DFT results

At the r2SCAN+rVV10 with HSE06 band edges level, SrPd$_2$(100) (Fd$\bar{3}$m)/CaZrO$_3$(010) (Pnma), fit 2 (remark: this method failed a lab check: a barrier's change between two metals on one substrate) shows an electron barrier of 2.11 eV and a hole barrier of 3.52 eV.

According to r2SCAN, cubic Sr$_4$Al$_6$WO$_{16}$ (I$\bar{4}$3m) has an electron density of states mass of 0.56 m_e, an effective density of conduction states at 300 K of 1.1e+19 per cm³, a distance to the next conduction band of 0.52 eV, a hole mass of 2.2 m_e, a hole density of states mass of 2.0 m_e and an effective density of valence states at 300 K of 7.3e+19 per cm³.

At the HSE06+D3 level, SrCu2SiTe4 (I-42m) shows a calculated least direct gap of 0.30 eV, a density of 5.84 g/cm³ and an energy above competing phases of 65 meV/atom.

At the r2SCAN level, rhombohedral Sc$_2$HfFe$_9$ (R$\bar{3}$m) shows a calculated band gap with spin-orbit coupling of 0.00 eV.

According to r2SCAN+rVV10, TlPb2LaBr8 (P2/m) has an electron density of states mass of 2.4 m_e, an effective density of conduction states at 300 K of 9.1e+19 per cm³, a distance to the next conduction band of 0.25 eV, a hole mass of 1.1 m_e, a hole density of states mass of 1.8 m_e and an effective density of valence states at 300 K of 5.9e+19 per cm³.

According to r2SCAN, tetragonal SrMn$_2$C$_2$ (I4/mmm) has a plasma frequency of 3.41 eV, a rms Fermi velocity of 4.84 ×10⁵ m/s, a resistivity times mean free path of 20.7 ×10⁻¹⁶ Ω m², a lowest plasma frequency of 1.11 eV, a highest plasma frequency of 4.10 eV and a resistivity times mean free path along best axis of 14.4 ×10⁻¹⁶ Ω m².

According to r2SCAN, the (01$\bar{1}$1) face of trigonal Dy$_2$O$_2$S (P$\bar{3}$m1) (remark: 4f levels left out) has a surface ionization energy of 5.41 eV.

According to HSE06, trigonal Ti$_6$In$_2$N (P$\bar{3}$m1) (pressurized to 3 GPa) has a calculated band gap of 0.00 eV.

At the r2SCAN+U level, Sr3MnSb2O9 (P-3m1) shows a field gradient Vzz (Mn) of -1.05 ×10²¹ V/m², a field gradient's asymmetry (Mn) of 0.01, a quadrupole coupling size (Mn) of 8.34 MHz, a highest NQR line (Mn) of 2.50 MHz, a field gradient Vzz (Sb) of 5.45 ×10²¹ V/m² and a field gradient's asymmetry (Sb) of 0.05.

At the r2SCAN+rVV10 level, the (100) surface of YAgSn2Se4 (P2/m) (ending in half a plane of YSn over 2 Se, from the bulk band edges) shows a surface ionization energy of 4.13 eV.

According to r2SCAN+U, A-site-ordered perovskite Mn<sub>4</sub>Cu<sub>3</sub>DyO<sub>12</sub> has an energy of formation of -1.87 eV/atom.

According to PBEsol, trigonal Ti$_4$TaB$_4$N$_3$ (P$\bar{3}$m1) has an energy of formation of -1.40 eV/atom.

At the r2SCAN+rVV10 with HSE06 band edges level, a missing Sb atom in orthorhombic InGaAlSb$_3$ (Imm2) (at (0, 0.5, 0.91) on the 2b Wyckoff position) (remark: further charges may be stable) shows a zero phonon line (electron capture at charge +1) of 0.61 eV, a relaxation energy (electron capture at charge +1) of 0.37 eV, a mean phonon energy (electron capture at charge +1) of 10 meV, a lower bound on the Huang Rhys factor (electron capture at charge +1) of 37.6 and a classical barrier to nonradiative capture (electron capture at charge +1) of 0.04 eV.

According to r2SCAN, Sc5CoZn4 (P4/mmm) has a field gradient Vzz (Co) of 0.28 ×10²¹ V/m², a field gradient's asymmetry (Co) of 0.00, a quadrupole coupling size (Co) of 2.80 MHz and a highest NQR line (Co) of 0.599 MHz.

According to r2SCANh, monoclinic LaSbS$_3$ (P2$_1$/c) has a static permittivity of 21.8.

At the r2SCAN with HSE06 band edges level, a Ru$_2$Si/CdSe(10$\bar{1}$0) stack (remark: this method failed a lab check: a barrier's change between two contacts on one III–V crystal; this method failed a lab check: a barrier's change between two nitrides or other such compounds on Si or Ge) shows an electron barrier of 0.13 eV and a hole barrier of 1.28 eV.

At the MACE-MPA-0 (machine-learned potential) level, monoclinic TaPtSi (P2$_1$/m) shows a shear modulus (Hill average) of 54.75 GPa, a Young's modulus (Hill average) of 148.2 GPa, a Poisson's ratio (Hill average) of 0.354, a longitudinal speed of sound in a polycrystal of 4.124 km/s, a transverse speed of sound in a polycrystal of 1.961 km/s and an elastic Debye temperature of 262.2 K. In the lab, TaPtSi (Pnma) shows a Debye temperature of 318 K (polycrystal, calorimetric, low-temperature specific heat).

At the r2SCAN, from the elastic constants level, rhombohedral ZnInAl$_3$As$_4$Se (R3m) shows a longitudinal sound speed of a polycrystal of 5.18 km/s, a shear sound speed of a polycrystal of 2.91 km/s and a Debye temperature from the elastic constants of 332 K.

At the r2SCAN+U shifted to the HSE06 gap level, YBiCr2O8 (F222) shows a refractive index at long wavelengths of 2.47, an electronic permittivity of 6.12, a refractive index at 589 nm of 2.36, a birefringence at long wavelengths of 0.543, a birefringence at 589 nm of 0.104 and an onset of direct absorption at 1 per μm of 1.70 eV.

According to PBEsol, rhombohedral MgCd$_2$ZnTe$_4$ (R3m) has a volume of 32.4 Å³/atom.

At the r2SCAN level, trigonal MgRh$_3$Al$_2$ (P$\bar{3}$m1) shows an interband ε2 (0.5 eV) of 18, an interband ε2 (0.75 eV) of 18, an interband ε2 (1 eV) of 19, an interband ε2 (1.25 eV) of 21, an interband ε2 (1.5 eV) of 22 and an interband ε2 (2 eV) of 17.

According to r2SCAN, tetragonal CoIn$_2$S$_4$ (I$\bar{4}$) (remark: doubtful) has a mean electron mass of 1.13 m_e.

At the PBEsol level, tetragonal K$_2$MgGeS$_4$ (I$\bar{4}$2m) shows a shear modulus (Hill average) of 15.72 GPa, a Young's modulus (Hill average) of 39.74 GPa, an elastic constant C11 of 51.26 GPa, an elastic constant C12 of 11.93 GPa and an elastic constant C13 of 10.19 GPa.

At the r2SCAN level, urusovite (CuAlO(AsO$_4$)) shows an isochoric specific heat at 298 K of 0.565 J/(g K).

According to r2SCAN, FeB-type TiSi (wavelength: 633, thickness: 10) has a least plasma energy over polarisations of 2.49 eV, a ratio of the second-greatest to the greatest of the three principal plasma energies of 0.99, a reflectance at 633 nm of 52 %, a plasmonic quality −ε1/ε2 at 633 nm of 0.00, a lightness L* of 76 and a redness a* of 1.

According to r2SCAN, hexagonal Mn$_3$Fe$_3$Ge$_2$ (P$\bar{6}$m2) has a states at the Fermi level of 0.57 per eV per atom.

At the r2SCAN level, a neutral missing S atom in trigonal Ti$_6$CoS$_2$ (P31m) (27-site supercell) shows a mean outward shift of the defect site's first shell of neighbours of 0.045 Å and a largest shift of a host atom of 0.116 Å.

According to r2SCAN, amorphous Fe71B14Ni9W6 (remark: a learned potential made the glass) has a density of 8.558 g/cm³, a mean coordination of 12.315, a mean bond length of 2.520 Å and a formation energy of 0.096 eV/atom.

According to HSE06 + SOC, the HgZnTe (Hg fraction 0.0625)/ZnCdSe (Zn fraction 0.375) heterojunction on InP(001) has an electron barrier from the first layer into the second of -1.20 eV, a hole barrier from the first layer into the second of 1.00 eV, a calculated first layer's gap of 1.81 eV and a calculated second layer's gap of 1.62 eV.

At the vdW-DF3-opt1 level, A15 Ta$_3$Sn shows a calculated band gap of 0.00 eV. Measurements on Ta3Sn (Pm-3n) find a band gap of 0 eV (A15, a metal, no gap).

At the r2SCAN level, Ac2N4Pu (I4/mmm) shows a unscreened plasma energy of free electrons of 1.68 eV, a least unscreened plasma energy over polarisations of 0.61 eV, a lowest plasmon of 11.62 eV, a sunlight absorbed by an opaque piece of 73 %, a daylight through a 10 nm film of 65 % and a width of hyperbolic range of 0.00 eV.

At the HSE06 level, corundum-type Ga$_2$O$_3$ shows a volume of 9.6 Å³/atom. Experiment gives Ga2O3 (C2/m) a volume of 10.44 Å³/atom (273 K, diffraction).